Simulation summary

When AgCa4Si4 in Immm is calculated with r2SCAN, the density is 3.07 g/cc, the energy above the convex hull of competing phases is 52 meV/atom, the cohesive energy E_c is 3.83 eV per atom and the total density of states (TDOS) at E_F is 0.35 per eV per atom. We ran r2SCAN on AuLiPSnSr in P3m1 and found that its magnetization M is 0.00 μB per atom. When rock-salt HfN is calculated with PBE, the density of states within about 0.4 eV of the Fermi energy is 0.304 states/eV per atom. When AlB4O6N in F-43m is calculated with r2SCAN, the ΔE_f is -2.56 eV per atom. When full-Heusler Ni2SnZr is calculated with PBEsol, the bulk modulus is 165 GPa. When As4BiRh6 in P-6m2 is calculated with r2SCAN, the ΔE_f is -0.41 eV per atom. When CdZnSnO4 in Imma (-1.5% uniaxial strain along [100]) is calculated with HSE06@PBE, the theoretical E_gap is 2.07 eV. We ran r2SCAN on O10P2Sn5 in C2 and found that its V/N is 17.7 Å³/atom. We ran PBEsol on GeO6Ti2 in C222 and found that its ΔE_f is -2.59 eV per atom. When F2Sn in P4/nmm (start: r²SCAN) is calculated with GW (G0W0 from r2SCAN), the theoretical E_gap is 5.09 eV. When F2Zn (P42/mnm) is measured, the formation enthalpy is -764.4 kJ/mol, or -2.641 eV/atom (298 K, fluorine bomb calorimetry). We ran r2SCAN+U on F2Zn in Fm-3m and found that its ΔE_f is -2.48 eV per atom. We ran r2SCAN on DyGa3Pd2 in P6/mmm and found that its density is 9.42 g/cc, its energy above the convex hull of competing phases is 6 meV/atom and its total density of states (TDOS) at E_F is 0.32 per eV per atom. Experiment gives BN (hexagonal, AA' stacking, P63/mmc) a highest zone-centre phonon of 1367 cm⁻¹ (infrared spectroscopy). We ran revPBE+D3(BJ) on w-BN (remark: without LO-TO splitting) and found that its ω_max(Γ) is 1134 cm⁻¹. We ran r2SCAN+U on Cl4Li2Mn in Imma and found that its density is 2.43 g/cc and its energy above the convex hull of competing phases is -4 meV/atom. Experimentally, BiKMg (P4/nmm) has a band gap of 0.02 eV (single crystal, 5.2 K, scanning tunnelling spectroscopy). When BiKMg in P4/nmm is calculated with HSE06, the theoretical smallest valence-to-conduction band separation at the same k-point is 0.98 eV, the density is 4.47 g/cc and the energy above the convex hull of competing phases is -144 meV/atom. In the lab, La (Fm-3m) at ambient pressure shows a volume of 37.30 Å³/atom (diffraction). We ran r2SCAN on hcp La in P63/mmc (at 8 GPa) and found that its V/N is 29.1 Å³/atom. We ran HSE06 on AgBrTe4Zn4 in Cm and found that its theoretical smallest valence-to-conduction band separation at the same k-point is 2.17 eV. When PtSc2Sn2 in Immm is calculated with r2SCAN, the density is 7.93 g/cc, the energy above the convex hull of competing phases is 284 meV/atom, the cohesive energy E_c is 4.71 eV per atom and the total density of states (TDOS) at E_F is 0.70 per eV per atom. When CdF4Li2 in Cmmm is calculated with r2SCAN, the V/N is 12.1 Å³/atom. Measurements on B2FeRh5Sc2 (P4/mbm) find a volume of 13.13 Å³/atom (diffraction). We ran PBE on B2FeRh5Sc2 in P4/mbm and found that its V/N is 13.3 Å³/atom. When Ni2O6U in P312 is calculated with r2SCAN, the V/N is 10.6 Å³/atom. When La2SnTe3 in P-4m2 is calculated with HSEsol, the theoretical smallest valence-to-conduction band separation at the same k-point is 0.38 eV, the density is 7.03 g/cc and the energy above the convex hull of competing phases is 28 meV/atom. We ran r2SCAN on AsCrMn in P4/nmm and found that its density is 5.69 g/cc and its cohesive energy E_c is 3.44 eV per atom. We ran r2SCAN on HgO6V2 in C2/m and found that its high-frequency dielectric constant ε_∞ is 4.99, its lowest optical phonon frequency is 74 cm⁻¹, its maximum zone-center phonon frequency with LO-TO splitting is 1010 cm⁻¹, its greatest of the three principal refractive indices is 2.34 and its maximum principal-axis Born charge Z* for V is 5.93 e.